First-principles data

In experiments on Li2Te (Fm-3m), the cohesive energy is 2.97 eV per atom (heats of formation). In experiments on Li2Te (fluorite, Fm-3m), the density is 3.39 g/cm³ (X-ray).
Task: estimate the r2SCAN result for Li₂Te (Pnma, no. 62).
Answer: ρ_calc 3.64 g/cc, decomposition energy (negative if stable) 49 meV/atom and cohesive energy (E_coh) 2.95 eV/atom

Q: What does HSE06@PBE give for NaMgAs (P4/nmm, no. 129) (+2% biaxial strain parallel to (001), zero out-of-plane strain)?
A: The calculated band gap is 1.60 eV.

Task: estimate the PBE result for Lu2AlB6 (Pmma).
Answer: total magnetic moment per atom 0.00 μB per atom

Q: What does r2SCAN give for Hg₂SnSe₄ (Pmn2₁, no. 31)?
A: The total magnetic moment per atom is 0.00 μB per atom.

Task: estimate the r2SCAN result for LaHfO₂N (Ima2, no. 46).
Answer: ρ_calc 8.68 g/cc, decomposition energy (negative if stable) 0 meV/atom and cohesive energy (E_coh) 7.28 eV/atom

Measurements on Ga2S3 (γ, F-43m) find an electronic permittivity of 5.8 (298 K, infrared reflectivity).
Q: What does r2SCAN give for Ga₂S₃ (C2/m, no. 12)?
A: The high-frequency relative permittivity is 7.34.

Task: estimate the PET-OMAD-S (machine-learned potential) result for RhAl (P6₃/mmc, no. 194).
Answer: bulk modulus B0 171 GPa

Task: estimate the LDA result for Zn₂CdF₂Br₄ (I4/mmm, no. 139).
Answer: average electron effective mass 0.25 m0

Q: What does r2SCAN+rVV10 give for ThMnSiN (P4/nmm)?
A: The ρ_calc is 7.72 g/cc, the decomposition energy (negative if stable) is 53 meV/atom, the cohesive energy (E_coh) is 5.92 eV/atom and the N(EF) is 0.21 per eV per atom.

Task: estimate the PW91 result for MgGeN2 (R-3m) (+1.5% biaxial strain in the (0001) plane).
Answer: E_strain 6.657 meV/atom and average in-plane stress (tensile positive) 7.292 GPa

In experiments on InTe (Fm-3m) at ambient pressure, the volume is 29.22 Å³/atom (diffraction).
Task: estimate the r2SCAN result for InTe (Fm-3m, no. 225) (external pressure of 4 GPa).
Answer: volume per atom 28.1 Å3/atom

When PbI2 (2H, P-3m1) is measured, the density is 6.16 g/cm³. When PbI2 (P-3m1) is measured, the cohesive energy is 140.5 kcal/mol (298 K).
Q: What does r2SCAN+rVV10 give for PbI2 (I-42d)?
A: The ρ_calc is 5.16 g/cc, the decomposition energy (negative if stable) is 222 meV/atom and the cohesive energy (E_coh) is 2.51 eV/atom.

Task: estimate the r2SCAN+rVV10 result for Cs₂AgHgCl₆ (P4₂/mnm, no. 136).
Answer: formation enthalpy -1.45 eV/atom

Q: What does r2SCAN+U give for Cs3FeO4 (P-42m)?
A: The largest local moment is 2.32 μB, the magnetic polarization J is 0.00 T and the energy advantage of parallel spin alignment over the best alternative arrangement is -3 meV per magnetic atom.

Task: estimate the GFN1-xTB (tight binding) result for TiSe (P-6m2, no. 187) (lattice parameters set to TiS values).
Answer: density of states within about 0.2 eV of the Fermi energy 2.045 states/eV per atom and Fermi-surface average of vF 0.645 10⁵ m/s

Q: What does r2SCAN give for trigonal Y₂O₂S?
A: The high-frequency relative permittivity is 4.72, the lowest optical phonon frequency ω_opt(Γ) is 141 cm-1 and the highest zone-centre vibrational frequency including the LO shift is 570 cm-1.